First-principles data

r2SCAN meta-GGA run on IrMn₅ (space group Amm2) finished: highest spin moment in any atom-centred sphere = 3.70 μ_B
r2SCAN+U run on NpY₂O₆ (space group Immm) finished: highest spin moment in any atom-centred sphere = 1.12 μ_B
r2SCAN+U run on Mn₃Ba₂O₈ (space group C2/m) finished: highest spin moment in any atom-centred sphere = 2.63 μ_B
r2SCAN meta-GGA run on Mn2Pt4Zn3 (space group C2/m) finished: highest spin moment in any atom-centred sphere = 3.99 μ_B
r2SCAN+U run on CuLaSrTlO₅ (space group P4mm) finished: highest spin moment in any atom-centred sphere = 0.59 μ_B
r2SCAN meta-GGA run on Mn2Al13 (space group P-1) finished: highest spin moment in any atom-centred sphere = 2.23 μ_B
r2SCAN meta-GGA run on TiZrAs (space group Pnma) finished: highest spin moment in any atom-centred sphere = 0.51 μ_B
r2SCAN+rVV10 run on Bi₂ScSr₂ (space group Ibam) finished: highest spin moment in any atom-centred sphere = 0.59 μ_B
r2SCAN+U run on K4Ni3O6 (space group P1) finished: highest spin moment in any atom-centred sphere = 0.79 μ_B
r2SCAN+rVV10 run on Na2CdIrCl8 (space group P2/m) finished: highest spin moment in any atom-centred sphere = 0.48 μ_B
r2SCAN+U run on SrCu₄TiO₁₇P₄ (space group P42₁2) finished: highest spin moment in any atom-centred sphere = 0.73 μ_B, splitting between spin-up and spin-down bands averaged over the top 1 eV of filled states = 0.005 eV, avg. spin splitting (CBM to CBM + 1 eV) = 0.005 eV, energy change from the most favourable altermagnetic order to the most favourable competing order = 0.0 meV per magnetic atom
r2SCAN meta-GGA run on Zn₅CoSc₆ (space group Cmmm) finished: highest spin moment in any atom-centred sphere = 1.49 μ_B
r2SCAN+rVV10 run on C₅H₅ClCuN₂O₃ (space group C2/c) finished: highest spin moment in any atom-centred sphere = 0.64 μ_B, energy change from the most favourable altermagnetic order to the most favourable competing order = -0.4 meV per magnetic atom
r2SCAN meta-GGA run on In₂Cu₅Mn (space group P4/mmm) finished: highest spin moment in any atom-centred sphere = 3.96 μ_B
r2SCAN+U run on MnO₂ (space group Pbcn) finished: highest spin moment in any atom-centred sphere = 2.51 μ_B, splitting between spin-up and spin-down bands averaged over the top 1 eV of filled states = 0.056 eV, avg. spin splitting (CBM to CBM + 1 eV) = 0.087 eV; vs expt.: MnO2 (rutile, P42/mnm): ordered moment = 2.34 μB (for Mn, neutron scattering)
r2SCAN+rVV10 run on LaCmCl₆ (space group P6̄) finished: highest spin moment in any atom-centred sphere = 6.78 μ_B
r2SCAN+rVV10 run on PuSc₂Br₆ (space group C2/m) finished: highest spin moment in any atom-centred sphere = 5.28 μ_B
r2SCAN+rVV10 run on PuScTl₂S₄ (space group P2/m) finished: highest spin moment in any atom-centred sphere = 4.67 μ_B
r2SCAN meta-GGA run on HfCrCuS₄ (space group Cm) finished: highest spin moment in any atom-centred sphere = 2.73 μ_B
r2SCAN meta-GGA run on L12 Pd₃Yb finished: highest spin moment in any atom-centred sphere = 0.61 μ_B
r2SCAN meta-GGA run on Al₃MnSc₂ (space group R3̄m) finished: highest spin moment in any atom-centred sphere = 3.41 μ_B
r2SCAN meta-GGA run on RhGdSi₃ (space group I4mm) finished: highest spin moment in any atom-centred sphere = 7.05 μ_B
r2SCAN meta-GGA run on SnMn₂CrN (space group P4/mmm) finished: highest spin moment in any atom-centred sphere = 3.33 μ_B
r2SCAN meta-GGA run on Fe₅TaZr₄ (space group P4/mmm) finished: highest spin moment in any atom-centred sphere = 1.50 μ_B